DFT results

Experimentally, AlP (F-43m) has a band gap of 2.45 eV (300 K, indirect absorption edge). GW (G0W0 from r²SCAN) predicts that zincblende aluminum phosphide (start: r²SCAN) has a theoretical electronic band gap of 2.68 eV.
hybrid DFT (HSE06) gives Cs2PdI2Cl2 (space group Cmmm) a theoretical electronic band gap of 2.16 eV.